{"formula": "Pt2NiAgCo8", "sg": "P2/m", "xc": "PBEsol+DMFT", "linear specific heat coefficient γ [mJ/(mol K²)]": 250.9}
{"formula": "CeRhAs", "sg": "Pnma", "xc": "r2SCAN", "phonon entropy at 50 K [J/(mol K)]": 19.8, "phonon entropy at 100 K [J/(mol K)]": 50.7, "phonon entropy at 200 K [J/(mol K)]": 94.8, "phonon entropy at 298 K [J/(mol K)]": 123.0, "phonon entropy at 600 K [J/(mol K)]": 174.0, "phonon entropy at 1000 K [J/(mol K)]": 212.1}
{"formula": "SrCu(SeO3)2", "sg": "C2/c", "xc": "r2SCAN", "heat capacity at 50 K and constant volume [J/(mol K)]": 47, "heat capacity at 100 K and constant volume [J/(mol K)]": 101, "heat capacity at 200 K and constant volume [J/(mol K)]": 160, "heat capacity at 298 K and constant volume [J/(mol K)]": 193, "heat capacity at 600 K and constant volume [J/(mol K)]": 231, "heat capacity at 1000 K and constant volume [J/(mol K)]": 242}
{"formula": "Ta2Cr", "sg": "I4/mmm", "case": "-0.5% uniaxial strain parallel to [110]", "xc": "PBEsol+DMFT", "linear specific heat coefficient γ [mJ/(mol K²)]": 9.825}
{"formula": "Ba2SeO5", "sg": "I4mm", "xc": "r2SCAN", "heat capacity at 50 K and constant volume [J/(mol K)]": 47.2, "heat capacity at 100 K and constant volume [J/(mol K)]": 88.0, "heat capacity at 200 K and constant volume [J/(mol K)]": 131.2, "heat capacity at 298 K and constant volume [J/(mol K)]": 156.8, "heat capacity at 600 K and constant volume [J/(mol K)]": 185.6, "heat capacity at 1000 K and constant volume [J/(mol K)]": 194.4}
{"formula": "Ta4CoSi", "sg": "I422", "xc": "PBEsol+DMFT", "linear specific heat coefficient γ [mJ/(mol K²)]": 15.876}
{"formula": "A15 V3Pb", "xc": "PBEsol+DMFT", "linear specific heat coefficient γ [mJ/(mol K²)]": 19.156}
{"formula": "SrFeCoP2", "sg": "I-4m2", "xc": "PBEsol+DMFT", "linear specific heat coefficient γ [mJ/(mol K²)]": 6.435}
{"formula": "Ti5GeSi2", "sg": "Cmcm", "case": "double counting: fixed, bands: r2scan, kelvin: 600", "xc": "r²SCAN+DMFT at 600 K with a fixed double counting", "magnetic-ion share of the DMFT DOS at the gap edge where that share is smaller (0 if gapless or if a wide band sets the gap) [%]": 0.00, "electronic heat capacity coefficient by DMFT [mJ/(mol K²)]": 11.92}
{"formula": "Y3Pt3Ga8", "sg": "C2/m", "xc": "r2SCAN", "convex hull distance ΔE_hull [meV atom⁻¹]": 28, "energy of cohesion [eV atom⁻¹]": 4.59, "D(EF) [per eV per atom]": 0.30, "Sommerfeld constant without mass enhancement [mJ/(mol K²)]": 9.9, "density [g/cc]": 9.27, "SOC-corrected formation energy [eV atom⁻¹]": -0.855}
{"formula": "In3Te", "sg": "P4/mmm", "xc": "r²SCAN+rVV10", "convex hull distance ΔE_hull [meV atom⁻¹]": 127, "energy of cohesion [eV atom⁻¹]": 2.70, "D(EF) [per eV per atom]": 0.30, "Sommerfeld constant without mass enhancement [mJ/(mol K²)]": 2.84, "density [g/cc]": 7.01, "SOC-corrected formation energy [eV atom⁻¹]": -0.090}
{"formula": "Y2Au2GeSi", "sg": "P3m1", "xc": "r2SCAN", "convex hull distance ΔE_hull [meV atom⁻¹]": 9, "energy of cohesion [eV atom⁻¹]": 4.85, "D(EF) [per eV per atom]": 0.27, "Sommerfeld constant without mass enhancement [mJ/(mol K²)]": 3.84, "density [g/cc]": 8.97, "SOC-corrected formation energy [eV atom⁻¹]": -0.936}
{"formula": "L10 VPt", "xc": "r2SCAN", "phonon entropy at 50 K [J/(mol K)]": 5.2, "phonon entropy at 100 K [J/(mol K)]": 20.0, "phonon entropy at 200 K [J/(mol K)]": 46.4, "phonon entropy at 298 K [J/(mol K)]": 64.4, "phonon entropy at 600 K [J/(mol K)]": 98.2, "phonon entropy at 1000 K [J/(mol K)]": 123.4}
{"formula": "PdPtSi", "sg": "F-43m", "xc": "r2SCAN", "lowest zone-center optical phonon frequency (negative if imaginary) [cm⁻¹]": 179.0, "coefficient of linear expansion at 300 K averaged over the three principal axes [10⁻⁶/K]": 8.771, "mode-averaged Grüneisen parameter at T = 300 K": 2.142, "CP(T = 300 K) [J/(mol K)]": 70.59, "S at 298.15 K [J/(mol K)]": 94.56}
{"formula": "V2Rh5Ir", "sg": "Amm2", "xc": "r2SCAN", "convex hull distance ΔE_hull [meV atom⁻¹]": 0.0, "energy of cohesion [eV atom⁻¹]": 5.91, "D(EF) [per eV per atom]": 0.53, "Sommerfeld constant without mass enhancement [mJ/(mol K²)]": 10.00, "density [g/cc]": 12.46, "SOC-corrected formation energy [eV atom⁻¹]": -0.450}
{"formula": "TbAsSe", "sg": "Pnma", "xc": "r2SCAN", "heat capacity at 50 K and constant volume [J/(mol K)]": 26.4, "heat capacity at 100 K and constant volume [J/(mol K)]": 54.3, "heat capacity at 200 K and constant volume [J/(mol K)]": 68.7, "heat capacity at 298 K and constant volume [J/(mol K)]": 72.0, "heat capacity at 600 K and constant volume [J/(mol K)]": 74.1, "heat capacity at 1000 K and constant volume [J/(mol K)]": 74.7}
{"formula": "Zr2Ru3Si4", "sg": "C2/c", "xc": "r2SCAN", "convex hull distance ΔE_hull [meV atom⁻¹]": 0.0, "energy of cohesion [eV atom⁻¹]": 6.35, "D(EF) [per eV per atom]": 0.31, "Sommerfeld constant without mass enhancement [mJ/(mol K²)]": 6.57, "density [g/cc]": 7.44, "experiment": "Sommerfeld coefficient 13.14 mJ/(mol K²) (with about 10% of impurities by volume, from 6 to 10 K, from the heat capacity, on a polycrystal)"}
{"formula": "Ta2NbSi2", "sg": "P4/mbm", "xc": "PBEsol+DMFT", "linear specific heat coefficient γ [mJ/(mol K²)]": 8.020}
{"formula": "Mg4Zn3", "sg": "R-3", "xc": "r2SCAN", "convex hull distance ΔE_hull [meV atom⁻¹]": 54, "energy of cohesion [eV atom⁻¹]": 1.66, "D(EF) [per eV per atom]": 0.28, "Sommerfeld constant without mass enhancement [mJ/(mol K²)]": 4.69, "density [g/cc]": 3.86}
{"formula": "BaAu3", "sg": "R-3m", "xc": "r2SCAN", "convex hull distance ΔE_hull [meV atom⁻¹]": 47, "energy of cohesion [eV atom⁻¹]": 3.68, "D(EF) [per eV per atom]": 0.26, "Sommerfeld constant without mass enhancement [mJ/(mol K²)]": 2.48, "density [g/cc]": 11.5, "SOC-corrected formation energy [eV atom⁻¹]": -0.593}
{"formula": "Y4Zn2S", "sg": "C2/m", "xc": "r2SCAN", "convex hull distance ΔE_hull [meV atom⁻¹]": 24, "energy of cohesion [eV atom⁻¹]": 4.06, "D(EF) [per eV per atom]": 0.49, "Sommerfeld constant without mass enhancement [mJ/(mol K²)]": 8.05, "density [g/cc]": 4.97}
{"formula": "Ni2In3 in which Au and Zn respectively replace 4 of 8 Ni and 6 of 12 In atoms", "xc": "r2SCAN", "relative volume change upon formation from the pure elements [%]": -2.74, "enthalpy of formation [eV/atom]": -0.224, "reaction energy for formation from competing phases [eV/atom]": 0.048}
{"formula": "Ca5ZnO6", "sg": "C2/m", "xc": "r2SCAN", "phonon entropy at 50 K [J/(mol K)]": 17, "phonon entropy at 100 K [J/(mol K)]": 62, "phonon entropy at 200 K [J/(mol K)]": 174, "phonon entropy at 298 K [J/(mol K)]": 266, "phonon entropy at 600 K [J/(mol K)]": 457, "phonon entropy at 1000 K [J/(mol K)]": 605}
{"formula": "NbS2Br2", "sg": "C2/m", "xc": "r²SCAN+rVV10", "heat capacity at 50 K and constant volume [J/(mol K)]": 33.0, "heat capacity at 100 K and constant volume [J/(mol K)]": 69.0, "heat capacity at 200 K and constant volume [J/(mol K)]": 100.5, "heat capacity at 298 K and constant volume [J/(mol K)]": 112.0, "heat capacity at 600 K and constant volume [J/(mol K)]": 121.0, "heat capacity at 1000 K and constant volume [J/(mol K)]": 123.5}
{"formula": "La3ThPa2N6", "sg": "C2/m", "xc": "r2SCAN", "convex hull distance ΔE_hull [meV atom⁻¹]": 0.0, "energy of cohesion [eV atom⁻¹]": 6.68, "D(EF) [per eV per atom]": 0.36, "Sommerfeld constant without mass enhancement [mJ/(mol K²)]": 10.2, "density [g/cc]": 9.70, "SOC-corrected formation energy [eV atom⁻¹]": -1.755}
{"formula": "Ni5Ga3 with Zn on 2 of 15 Ni sites", "xc": "r2SCAN", "relative volume change upon formation from the pure elements [%]": -16.6, "enthalpy of formation [eV/atom]": -0.344, "reaction energy for formation from competing phases [eV/atom]": 0.021}
{"formula": "cinnabar (mercury(II) sulfide) (HgS)", "sg": "P3221", "xc": "PBEsol", "lowest zone-center optical phonon frequency (negative if imaginary) [cm⁻¹]": 30.96, "coefficient of linear expansion at 300 K averaged over the three principal axes [10⁻⁶/K]": 24.39, "basal-plane linear expansion coefficient α⊥ at 300 K [10⁻⁶/K]": 24.52, "CTE ∥ c at 300 K [10⁻⁶/K]": 24.14, "mode-averaged Grüneisen parameter at T = 300 K": 0.959, "CP(T = 300 K) [J/(mol K)]": 47.78, "experiment": "linear thermal expansion coefficient 18.1 10⁻⁶/K (trigonal, in the basal plane, 293 to 473 K), linear thermal expansion coefficient 22 10⁻⁶/K (cinnabar, single crystal, along c), heat capacity 48.8 J/(mol K) (α (cinnabar), 298 K)"}
{"formula": "MnCo", "sg": "P-6m2", "xc": "PET-OMAD-S (machine-learned potential)", "lowest zone-center optical phonon frequency (negative if imaginary) [cm⁻¹]": 226.8, "coefficient of linear expansion at 300 K averaged over the three principal axes [10⁻⁶/K]": 8.906, "basal-plane linear expansion coefficient α⊥ at 300 K [10⁻⁶/K]": 7.212, "CTE ∥ c at 300 K [10⁻⁶/K]": 12.29, "mode-averaged Grüneisen parameter at T = 300 K": 2.117, "CP(T = 300 K) [J/(mol K)]": 45.18}
{"formula": "BaRuZn2In", "sg": "P4/mmm", "xc": "r2SCAN", "convex hull distance ΔE_hull [meV atom⁻¹]": 88, "energy of cohesion [eV atom⁻¹]": 2.98, "D(EF) [per eV per atom]": 0.37, "Sommerfeld constant without mass enhancement [mJ/(mol K²)]": 4.35, "density [g/cc]": 6.47}
{"formula": "CaRh2Ga2B", "sg": "P4/mmm", "xc": "r2SCAN", "convex hull distance ΔE_hull [meV atom⁻¹]": 69, "energy of cohesion [eV atom⁻¹]": 4.78, "D(EF) [per eV per atom]": 0.48, "Sommerfeld constant without mass enhancement [mJ/(mol K²)]": 6.84, "density [g/cc]": 6.85}
{"formula": "LaNiSb", "sg": "F-43m", "xc": "r2SCAN", "lowest zone-center optical phonon frequency (negative if imaginary) [cm⁻¹]": 104.0, "coefficient of linear expansion at 300 K averaged over the three principal axes [10⁻⁶/K]": 14.64, "mode-averaged Grüneisen parameter at T = 300 K": 2.203, "CP(T = 300 K) [J/(mol K)]": 74.94, "S at 298.15 K [J/(mol K)]": 124.08}
{"formula": "Ta5Ni", "sg": "Cmmm", "xc": "PBEsol+DMFT", "linear specific heat coefficient γ [mJ/(mol K²)]": 14.262}